Laboratory data

compound & method & conventional cell volume \\
\hline
PH10C2N2ClO2 (P21, 36 atoms per cell, 150 K, diffraction) & experiment & 316.8 Å³, or 8.80 Å³ per atom \\
HgO (Pnma, 8 atoms per cell) & experiment & 128.5 Å³, or 16.06 Å³ per atom \\
Zr3Ge (Ti3P type, P42/n, Z = 8) & experiment & 672.8 Å³, or 21.02 Å³ per atom \\
GaP2I9 (Pbca, Z = 8, 200 K, diffraction) & experiment & 3960 Å³, or 41.25 Å³ per atom \\